Calculated properties

We ran PET-OMAD-S (machine-learned potential) on trigonal Hf3 N6 W1 Zr2 (No. 156) and found that its elastic tensor component C44 is 135.2 GPa, its Poisson's ratio (Hill) is 0.267, its aggregate compressional wave velocity VP is 6.054 km s⁻¹, its polycrystalline shear wave velocity is 3.412 km s⁻¹ and its Debye temperature from elastic wave velocities is 505.0 K. We ran r2SCAN+rVV10 on monoclinic As1 Cs2 H1 Sn1 (No. 11) and found that its atomic volume is 34.1 Å3/atom. In experiments on Se (trigonal, P3121), the hole mass is 1.4 m_e (density-of-states). We ran rev-vdW-DF2 on rhombohedral Se (No. 148) and found that its hole effective mass (harmonic mean over directions) is 0.583 m₀. We ran r²SCAN on monoclinic Ni4 Pd2 Pt3 (No. 12) and found that its Ni 3d PDOS per atom integrated over occupied states is 8.7, its Ni 3d-band center vs. EF (occupied states) is -2.11 eV, its Pd 4d PDOS per atom integrated over occupied states is 9.3, its Pd 4d-band center vs. EF (occupied states) is -3.17 eV, its Pt 5d PDOS per atom integrated over occupied states is 9.0 and its Pt 5d-band center vs. EF (occupied states) is -3.65 eV. When monoclinic Ni1 Te4 V2 (No. 12) is calculated with r²SCAN, the abs(m_spin) on Ni (SOC) is 0.99 μ_B and the abs(m_spin) on V (SOC) is 2.07 μ_B. As measured, C8H16N6O6S2 (P-1) has a volume of 9.47 Å³/atom (296 K, diffraction). When C8H16N6O6S2 (P-1) is calculated with r2SCAN+rVV10, the atomic volume is 9.1 Å3/atom. We ran r²SCAN on monoclinic Ba1 Pd2 S4 (No. 11) and found that its electron effective mass m* is 0.89 m₀. We ran DFT-LDA on stannite Cu2CdSnS4 (No. 121) (P = 1.5 GPa) and found that its lowest zone-center optical phonon frequency (negative if imaginary) is 57.44 1/cm. We ran r²SCAN on trigonal Al2 Zn1 (No. 164) and found that its worst-axis resistivity scaling figure of merit ρ0 × λ is 6.35 ×10⁻¹⁶ Ω m². When layered Li2Ti3O7 (at 300 kelvin) is calculated with r²SCAN, the frequency at 50% cumulative lattice thermal conductivity is 74 1/cm and the frequency at 90% cumulative lattice thermal conductivity is 292 1/cm. We ran r2SCAN+rVV10 on rhombohedral Br6 Rb3 Sn1 (No. 148) and found that its atomic volume is 38.3 Å3/atom. When rhombohedral Au4 Ir1 La8 Rh3 (No. 166) is calculated with r²SCAN, the atomic volume is 27.8 Å3/atom. When Si2N2O(110)/TiO2(110) (P4_2/mnm) is calculated with r2SCAN+rVV10 with HSE06 band edges, the VBO (film − the substrate) is 1.27 eV and the CBO (film − the substrate) is 4.54 eV. Experiment gives KN3 (I4/mcm) a volume of 16.62 Å³/atom (diffraction). We ran HSE on KN3 (R-3m) and found that its atomic volume is 20.9 Å3/atom. We ran r²SCAN on orthorhombic Ni1 P1 V1 (No. 62) and found that its one-dimensional r.m.s. amplitude of vibration of vanadium atoms at 298 K is 0.065 angstrom, its one-dimensional r.m.s. amplitude of vibration of nickel atoms at 298 K is 0.065 angstrom and its one-dimensional r.m.s. amplitude of vibration of phosphorus atoms at 298 K is 0.060 angstrom. When monoclinic Be1 K2 O10 Si4 (No. 14) is calculated with r2SCAN shifted to the HSE06 gap, the long-wavelength refractive index is 1.52, the electronic contribution to the dielectric constant is 2.32, the 589 nm refractive index is 1.53, the Δn (long-wavelength limit) is 0.015, the Δn at 589 nm is 0.016 and the νd is 82. When paramontroseite VO2 (Pnma) is calculated with r2SCAN+DMFT at 600 K, the share of the density of states projected onto magnetic ions at the poorer gap edge in dynamical mean-field theory (0 if there is no gap or a wide band sets it) is 0.00 %. We ran r2SCAN+rVV10 on Cu2BeSnTe4 (I-4) (at 300 K) and found that its κph is 9.3 W/m·K, its phonon thermal conductivity of the isotopically pure crystal is 9.6 W/m·K, its lattice contribution to the thermal conductivity with 100 nm grains is 4.2 W/m·K, its lattice thermal diffusivity (D_lat) is 6.4 mm²/s, its CV/V is 1.46 MJ/(m³ K) and its specific-heat-weighted anharmonic phonon linewidth in percent of frequency is 1.0. We ran r²SCAN on monoclinic Ca2 Co3 Ga9 (No. 15) and found that its Fermi-level DOS projected onto Ca 3d orbitals (per eV per Ca atom) is 0.30, its Fermi-level DOS projected onto Co 3d orbitals (per eV per Co atom) is 0.77, its Fermi-level DOS projected onto Ga 4s orbitals (per eV per Ga atom) is 0.027 and its Fermi-level DOS projected onto Ga 4p orbitals (per eV per Ga atom) is 0.21. When trigonal As2 Li3 Lu1 (No. 164) is calculated with GGA-PBEsol (remark: without LO-TO splitting), the highest-frequency Γ mode without LO–TO splitting is 464 1/cm. We ran r2SCAN with HSE06 band edges on N on O's site in SrTeO4 (Pbcn) (site 8d at 0.19 0.46 0.57) and found that its emission bandwidth at 300 K for hole capture by a center of charge -1 is 0.64 eV. When monoclinic As6 Ba1 Pt4 (No. 15) is calculated with r2SCAN + SOC (remark: The undoped crystal's own electrons and holes change the coefficient by 10 μV/K or more up to 10¹⁸ per cm³ at 600 K and up to 10¹⁹ at 900 K, and the second set's often at heavier doping and lower temperature too. Those values, of which some even have their sign reversed, hang on the gap, and on giving electrons and holes the same relaxation time. r2SCAN usually makes a gap too narrow. HSE06 gives these bands a gap of 0.64 eV), the Seebeck coefficient along the most conductive principal axis at 300 K without doping is -480 uV/K, the Seebeck coefficient along the most conductive principal axis at 600 K without doping is -277 uV/K, the Seebeck coefficient along the most conductive principal axis at 900 K without doping is -210 uV/K, the Seebeck coeff. (intrinsic, 2nd most conductive direction, 300 K) is 55 uV/K and the Seebeck coeff. (intrinsic, 2nd most conductive direction, 600 K) is 33 uV/K. We ran r²SCAN on Ba2Ag4GaSn3 (P-4m2) and found that its Ga 4p PDOS per atom integrated over occupied states is 2.3, its Ga 4p-band center vs. EF (occupied states) is -2.31 eV, its Sn 5s PDOS per atom integrated over occupied states is 1.6, its Sn 5s-band center vs. EF (occupied states) is -7.22 eV, its Sn 5p PDOS per atom integrated over occupied states is 3.3 and its Sn 5p-band center vs. EF (occupied states) is -2.12 eV. When tetragonal Ag1 Li1 O4 S1 (No. 82) is calculated with r²SCAN, the distance to the convex hull is 20 meV/atom, the cohesive energy is 4.18 eV atom⁻¹ and the mass density is 3.60 g/cm^3. We ran mBEEF on orthorhombic Co1 Mn1 (No. 51) (biaxially strained by +1% in the (001) plane) and found that its calculated band gap is 0.00 eV. We ran r²SCAN on hexagonal Ba1 Sc1 Zn4 (No. 191) and found that its Fermi-level DOS projected onto Ba 5d orbitals (per eV per Ba atom) is 0.66, its Fermi-level DOS projected onto Sc 3d orbitals (per eV per Sc atom) is 0.92 and its Fermi-level DOS projected onto Zn 3d orbitals (per eV per Zn atom) is 0.005. When free holes in rhombohedral B2 S4 Sr1 (No. 148) is calculated with r2SCAN + SOC, the S (600 K, doping 1e+18 cm⁻³) is 790 uV/K, the S (600 K, doping 1e+19 cm⁻³) is 592 uV/K, the S (600 K, doping 1e+20 cm⁻³) is 394 uV/K and the S (600 K, doping 1e+21 cm⁻³) is 196 uV/K. When CmTe2 (P4/nmm) is calculated with r2SCAN+rVV10, the E_form (SOC) is -1.307 eV atom⁻¹ and the Fermi-level DOS including spin-orbit effects is 0.18 per eV per atom. We ran r2SCAN shifted to the HSE06 gap on tetragonal Ca2Al(SO4)2ClF2·4H2O (No. 87) and found that its refractive index at 589 nm (E ⊥ c) is 1.54 and its index of refraction along c at a wavelength of 589 nm is 1.59. We ran r²SCAN on Mg2Rh2AgZn5 (P4/mbm) and found that its enthalpy of formation is -0.29 eV atom⁻¹. When the CaFI/WSeTe vdW heterojunction is calculated with HSE06 with r2SCAN's spin-orbit shift, the calculated Eg(bottom layer) is 1.49 eV and the calculated Eg(top layer) is 5.25 eV. When hexagonal Co2 Mo1 Ru3 (No. 187) is calculated with SevenNet-0 (machine-learned potential), the lowest zone-center optical phonon frequency (negative if imaginary) is 36.17 1/cm.